[r2SCAN+rVV10] TiN(001) on TaN(11−20) (ε-TaN structure): interfacial work of separation = 1.43 J m-2, effective work of adhesion min(W_sep, 2γ_metal) = 1.43 J m-2, equilibrium wetting angle θ_eq = 101 °, interface distance d_int = 2.24 Å
[DFT (r2SCAN)] Mn3CaO6 in R3, no. 146: V/N = 10.7 Å³ per atom [measured: Mn3CaO6 (P21/c): volume 10.85 Å³/atom (diffraction)]